DFT results

crystal & space group & case & theory & remark & result & experiment \\
\hline
tetragonal Pt$_{4}$Pd$_{4}$V & I4/mmm & - & r2SCAN & - & average imaginary part of the interband relative permittivity (800–2500 nm) 82 & - \\
triclinic SrMgCrP$_{2}$O$_{8}$ & P$\bar{1}$ & - & r²SCAN+U and HSE06 & - & high-frequency dielectric constant ε$_{∞}$ 2.85; ionic dielectric constant ε$_{ion}$ 6.52; index of refraction 1.69; linear birefringence 0.033; sub-bandgap reflectance 0.065; clamped-ion polarisability 14.0 Å³ per formula unit & - \\
cubic DySe & Fm$\bar{3}$m & - & r2SCAN & - & C11 222 GPa; C12 23.3 GPa; C44 14.9 GPa & - \\
cubic Cu$_{3}$Nd$_{3}$Sb$_{4}$ & I$\bar{4}$3d & - & r2SCAN & 4f moments left out & net magnetization 0.00 μ_B/atom & - \\
tetragonal PtCa$_{4}$ & I4$_{1}$/amd & - & r2SCAN & - & nearest-neighbour bond length d(Ca–Pt) 2.84 Å & - \\
tetragonal Be$_{4}$PbSSe$_{4}$ & I$\bar{4}$m2 & - & PBEsol & doubtful & m$_{h}$* (harmonic average over directions) 0.430 m_0 & - \\
rhombohedral Pd$_{3}$CeRb$_{2}$F$_{12}$ & R$\bar{3}$m & - & r2SCAN & - & V$_{zz}$(Rb) -1.87 ×10²¹ V/m²; EFG asymmetry parameter η at the Rb site 0.00; magnitude of C$_{Q}$(Rb) 6.03 MHz; highest pure quadrupole resonance frequency of rubidium 3.02 MHz; V$_{zz}$(Ce) 14.4 ×10²¹ V/m²; EFG asymmetry parameter η at the Ce site 0.00 & - \\
V2Se3 & Cm & (010) surface, 15.5 Å film & r2SCAN & - & net magnetization 0.80 μ_B/atom & - \\
orthorhombic PaCuBa$_{2}$S$_{5}$ & Cmc2$_{1}$ & - & r²SCAN+rVV10 shifted to the HSE06 gap & - & calculated absorption threshold measured from the band-gap energy 0.14 eV; direct absorption edge (α = 10 μm⁻¹) 2.67 eV; α$_{dir}$(589 nm) 6.2 per μm; η$_{max}$ of an ideal 0.5 μm thick solar cell (direct transitions only) 29.4 % & - \\
ZnMoO4 & P-1 & - & an optimally tuned hybrid with spin-orbit coupling & - & calculated VBM–CBM gap 6.23 eV & optical gap 3.96 eV (roughly, as the cut-off of a 2 mm thickness, at an unstated temperature, by optical transmission, on a single crystal) \\
monoclinic AgYBaTe$_{2}$Se & C2/m & - & r²SCAN+rVV10 & - & hole effective mass along b 0.22 m_0; hole effective mass m$_{h}$* at 23° from [001] 0.90 m_0; hole mass along an axis tilted 12° from [101] 2.2 m_0 & - \\
wurtzite InP & - & - & r²SCAN+rVV10 & - & heat of formation -0.35 eV atom⁻¹ & InP (F-43m): formation enthalpy -88.7 kJ/mol, or -0.46 eV/atom (298 K) \\
rhombohedral NpBi$_{3}$K$_{3}$Se$_{8}$ & R$\bar{3}$m & - & r²SCAN+rVV10 & - & nearest-neighbour bond length d(Np–Se) 2.84 Å; nearest-neighbour bond length d(Bi–Se) 2.95 Å; nearest-neighbour bond length d(K–Se) 3.28 Å & - \\
rhombohedral AuPt$_{8}$La$_{3}$ & R3m & - & r2SCAN & - & ⟨q$_{Bader}$⟩(La) 1.64 e; ⟨q$_{Bader}$⟩(Pt) -0.57 e; ⟨q$_{Bader}$⟩(Au) -0.35 e & - \\
CuPt-ordered GaAs$_{0.5}$P$_{0.5}$ & - & point defect Mg$_{Ga}$, Wyckoff 3a (0, 0, 0.5), at the chemical potential limit that most favors the defect & r²SCAN with HSE06 band edges & - & formation energy with the Fermi level at midgap 0.14 eV & - \\
GaBr & C2/m & - & r²SCAN+rVV10 & - & mean Bader atomic volume of gallium 21.6 Å3; mean Bader atomic volume of bromine 39.4 Å3 & - \\
YOF(0001) [R$\bar{3}$m] deposited on ML MoSe$_{2}$ & - & - & r²SCAN+rVV10 & this method missed its lab check & optical dielectric constant of the film along the surface normal 3.11 & - \\
BaCoInO4 & P-1 & - & r²SCAN+U & - & heat of formation -1.94 eV atom⁻¹ & - \\
perovskite CrLuO$_{3}$ & - & - & HSE06 & - & high-frequency dielectric constant ε$_{∞}$ 4.61; index of refraction 2.15; linear birefringence 0.040; sub-bandgap reflectance 0.133; clamped-ion polarisability 6.94 Å³ per formula unit & - \\
orthorhombic SnPd$_{5}$Sc$_{2}$ & Pbam & - & r2SCAN & - & Im ε$_{inter}$ at ħω = 0.5 eV 73; Im ε$_{inter}$ at ħω = 0.75 eV 33; Im ε$_{inter}$ at ħω = 1 eV 19; Im ε$_{inter}$ at ħω = 1.25 eV 22; Im ε$_{inter}$ at ħω = 1.5 eV 22; Im ε$_{inter}$ at ħω = 2 eV 21 & - \\
non-crystalline Si$_{0.8}$B$_{0.2}$O$_{0.95}$N$_{0.633}$ & - & - & r²SCAN+rVV10 & a learned potential made the glass & vibrational specific heat (harmonic, T = 100 K) 0.215 J/(g K); vibrational specific heat (harmonic, T = 150 K) 0.370 J/(g K); vibrational specific heat (harmonic, T = 200 K) 0.508 J/(g K); vibrational specific heat (harmonic, T = 250 K) 0.629 J/(g K); vibrational specific heat (harmonic, T = 300 K) 0.733 J/(g K); vibrational specific heat (harmonic, T = 400 K) 0.893 J/(g K) & - \\
hexagonal RuHfSi & P$\bar{6}$2m & - & r2SCAN & - & K$_{0}$ 214 GPa & - \\
SiP & R3m & - & r²SCAN+rVV10 & - & energy above hull (E$_{hull}$) 0.0 meV/atom; E$_{coh}$ 4.35 eV atom⁻¹; density 2.38 g/cm3 & SiP (Cmc21): density 2.4 g/cm³ (powder) \\
orthorhombic SnGaAu$_{6}$Sr$_{2}$ & Pmmn & - & r2SCAN & - & heat of formation -0.55 eV atom⁻¹ & - \\